* rhombohedral SiPF (space group R3m): HSE06 calculated band gap 3.35 eV
* orthorhombic CuSc₆C₄ (space group Cmcm): r2SCAN unscreened plasma energy of free electrons 1.90 eV, least unscreened plasma energy over polarisations 0.82 eV, lowest plasmon 12.11 eV, sunlight absorbed by an opaque piece 54 %, daylight through a 10 nm film 29 %, width of hyperbolic range 0.08 eV
* cubic Ni₄ZrSb (space group F4̄3m), under biaxial strain of +2.4% in the (001) plane, other dimensions fixed: r2SCAN magnetic moment 0.18 μB/atom
* orthorhombic Gd₂Ba₃P₄S₁₆ (space group Pbcn): PBEsol lattice constant b 10.217 Å, lattice constant c 12.560 Å [expt.: a = 19.127, b = 10.28, c = 12.648 Å (293 K, diffraction, on the paper's own axes)]
* tetragonal Bi₄Pt (space group I4₁/a): r2SCAN+rVV10 states at the Fermi level per eV per atom of its element (Pt 5d) 0.24, states at the Fermi level per eV per atom of its element (Bi 6s) 0.032, states at the Fermi level per eV per atom of its element (Bi 6p) 0.45
* rhombohedral Al₈Pt₆Si (space group R3̄): PBEsol density of states within about 0.4 eV of the Fermi level 0.184 states/eV per atom
* monoclinic Mg(ClO₄)₂·4H₂O (space group C2/m): r2SCAN+rVV10 shifted to the HSE06 gap refractive index at long wavelengths 1.51, electronic permittivity 2.28, refractive index at 589 nm 1.52, birefringence at long wavelengths 0.037, birefringence at 589 nm 0.038, Abbe number 81
* Cs2Hg2NiBr8 (space group P-1): HSE06 sizes of the largest moments within atomic spheres (Ni) 1.66 μB
* tetragonal Bi₂O₂Se (space group I4/mmm), -1.5% uniaxial strain parallel to [100]: PET-MAD-S 1.6 (machine-learned potential) volume 18.4 Å³/atom [expt.: unstrained Bi2O2Se (I4/mmm): volume 18.49 Å³/atom (diffraction)]
* CuAu-ordered InGaP2 (space group P-4m2): DD-r2SCANH with spin-orbit coupling calculated band gap 1.89 eV [expt.: InGaP2 (phase not stated): band gap 1.83 eV (p-type)]
* rhombohedral CaSrS₂ (space group R3̄m): r2SCAN+rVV10 energy above hull 13 meV/atom, cohesive energy 5.05 eV/atom, density 3.19 g/cm³
* CaHCl(001) deposited on Bi₂O₂Se(101): r2SCAN+rVV10 with HSE06 band edges valence offset (film less substrate) -2.29 eV, conduction offset (film less substrate) 1.69 eV
* NiSi/In₂AsP(110) metal-semiconductor junction: r2SCAN with HSE06 band edges (remark: this method failed a lab check: a barrier's change between two contacts on one III–V crystal; this method failed a lab check: a barrier's change between two nitrides or other such compounds on Si or Ge) electron barrier -0.13 eV, hole barrier 0.88 eV
* hexagonal BaAs (space group P6̄2m): AK13 hole mass (harmonic mean over directions) 1.114 m_e
* rhombohedral ZrSc (space group R3̄m): r2SCAN+D4 magnetic moment 0.00 μB/atom
* CoPd2Ni (space group P4/mmm): PBEsol density of states within about 0.2 eV of the Fermi level 1.474 states/eV per atom, mean Fermi velocity 2.474 10⁵ m/s, spin polarisation near the Fermi level -77.53 %, largest spin moment on one atom 1.942 μB
* monoclinic ZnN₆ (space group P2₁/c): r2SCAN+rVV10 electron mass (along a) 2.1 m_e, electron mass (normal to the ab plane) 16 m_e
* amorphous As₂₈Ge₂₆Se₂₈Te₁₈: r2SCAN+rVV10 (remark: a learned potential made the glass; its conductivities tend to be high) Cahill-Pohl minimum thermal conductivity at 300 K 0.31 W/(m K), Cahill-Pohl minimum thermal conductivity at high temperature 0.31 W/(m K), longitudinal speed of sound 2.50 km/s, transverse speed of sound 1.39 km/s
* NaGd2F7 (space group R-3m): r2SCAN field gradient Vzz (Na) 0.56 ×10²¹ V/m², field gradient's asymmetry (Na) 0.00, quadrupole coupling size (Na) 1.40 MHz, highest NQR line (Na) 0.702 MHz, field gradient Vzz (Gd) -16.3 ×10²¹ V/m², field gradient's asymmetry (Gd) 0.00
* tetragonal CuLaOS (space group P4/nmm), Zr incorporated on the La sublattice, growth conditions giving the lowest defect formation energy: r2SCAN with HSE06 band edges formation energy with Fermi level at valence band top (charge +1) -0.01 eV, formation energy with Fermi level at valence band top (charge 0) 1.60 eV, formation energy with Fermi level at valence band top (charge -1) 3.59 eV
* cubic Zn₂₃La₆ (space group Fm3̄m): r2SCAN (remark: metallic, and in good metals electrons carry most of the heat) bulk over shear modulus 1.79, longitudinal sound speed 4.04 km/s, transverse sound speed 2.28 km/s, mean sound speed 2.54 km/s, Debye temperature 284 K, minimum lattice thermal conductivity 0.67 W/(m K)
* monoclinic SnHgCu₂Se₃S (space group Cm): HSE06 calculated band gap 0.41 eV
* orthorhombic PtNiLa₂Si₄ (space group Amm2): r2SCAN states at Fermi level with spin-orbit coupling 0.49 per eV per atom, cohesive energy with spin-orbit coupling 5.38 eV/atom
* orthorhombic Cu₂SiTe₃ (space group Cmc2₁): PET-OMAD-S (machine-learned potential) lowest optical phonon at the zone centre (negative if imaginary) 35.52 cm⁻¹